Q: What conventional cell volume has been measured for MnGa (R-3m, hexagonal axes, Z = 39, single crystal, single-crystal X-ray diffraction)?
A: 1110 Å³.

Task: give the experimental result for CeOs4Sb12 (filled skutterudite, Im-3, 34 atoms per cell).
Answer: conventional cell volume 805 Å³

Task: give the experimental result for NaCrS2 (F5_1, R-3m, hexagonal axes, 12 atoms per cell).
Answer: conventional cell volume 214 Å³

Q: What conventional cell volume has been measured for CdEr (CsCl type, Pm-3m, Z = 1, 298 K)?
A: 50 Å³.

Task: give the experimental result for Mg2SiO4 (spinel, Fd-3m, 56 atoms per cell).
Answer: conventional cell volume 528 Å³

Task: give the experimental result for Co2P2O7 (P21/c, Z = 2, 293 K, diffraction).
Answer: conventional cell volume 236 Å³

Task: give the experimental result for Mo3Os (A15, Pm-3n, 8 atoms per cell).
Answer: conventional cell volume 123 Å³

Task: give the experimental result for Nb9PO25 (I-4, 70 atoms per cell, diffraction).
Answer: conventional cell volume 932 Å³

Q: What conventional cell volume has been measured for Sr5Mo2N7 (P-1, Z = 2, diffraction)?
A: 491 Å³.

Q: What conventional cell volume has been measured for LaBi (NaCl type (B1), Fm-3m, 8 atoms per cell)?
A: 284 Å³.

Q: What conventional cell volume has been measured for ScCo3B2 (P6/mmm, 6 atoms per cell, diffraction)?
A: 61 Å³.

Q: What conventional cell volume has been measured for EuAgSb (P63/mmc, 6 atoms per cell)?
A: 162 Å³.

Q: What conventional cell volume has been measured for KPd2O3 (R-3m, hexagonal axes, 36 atoms per cell, 293 K, diffraction)?
A: 600 Å³.

Task: give the experimental result for GdInO3 (P63cm, 30 atoms per cell, 273 K, diffraction).
Answer: conventional cell volume 428 Å³

Task: give the experimental result for SiC (β, cubic, F-43m, Z = 4).
Answer: conventional cell volume 82 Å³

Task: give the experimental result for H2C6I2BrCl (P21, 48 atoms per cell, 173 K, diffraction).
Answer: conventional cell volume 914 Å³

Q: What conventional cell volume has been measured for K2Se (antifluorite, Fm-3m, Z = 4)?
A: 452 Å³.

Q: What conventional cell volume has been measured for Pu5Si3 (I4/mcm, Z = 4, diffraction)?
A: 709 Å³.

Task: give the experimental result for LiMn2O4 (Fd-3m, 56 atoms per cell, powder, X-ray Rietveld refinement).
Answer: conventional cell volume 559 Å³

Task: give the experimental result for VZnC2N3F5 (Imma, Z = 4, 296 K, diffraction).
Answer: conventional cell volume 638 Å³

Task: give the experimental result for Al4SiC4 (P63mc, 18 atoms per cell, 298 K, diffraction).
Answer: conventional cell volume 202 Å³

Q: What conventional cell volume has been measured for Tl (β (bcc, W type), Im-3m, 2 atoms per cell, phase stable above 503 K)?
A: 58 Å³.

Task: give the experimental result for SrCuO2 (orthorhombic, zigzag Cu-O chains, Cmcm, Z = 4, powder X-ray diffraction).
Answer: conventional cell volume 228 Å³

Q: What conventional cell volume has been measured for BH6CN3F4 (R3m, hexagonal axes, Z = 3, diffraction)?
A: 438 Å³.

Task: give the experimental result for YMn4Al8 (tetragonal I4/mmm, I4/mmm, 26 atoms per cell, powder XRD).
Answer: conventional cell volume 402 Å³

Q: What conventional cell volume has been measured for CaO (Fm-3m, 8 atoms per cell, powder X-ray diffraction)?
A: 112 Å³.

Task: give the experimental result for C2H16B9N (P21, 56 atoms per cell, 293 K, diffraction).
Answer: conventional cell volume 502 Å³

Q: What conventional cell volume has been measured for Yb(MgSb)2 (P-3m1, Z = 1, X-ray diffraction)?
A: 141 Å³.

Q: What conventional cell volume has been measured for LaSn3 (Pm-3m, Z = 1, diffraction)?
A: 109 Å³.

Task: give the experimental result for K2GeF6 (P-3m1, 9 atoms per cell, Debye-Scherrer X-ray powder diffraction).
Answer: conventional cell volume 127 Å³

Task: give the experimental result for UBe13 (NaZn13 type, Fm-3c, Z = 8, powder, 250 K, neutron diffraction).
Answer: conventional cell volume 1080 Å³

Q: What conventional cell volume has been measured for RbNaH6C6O7 (P-1, Z = 2, 300 K, diffraction)?
A: 471 Å³.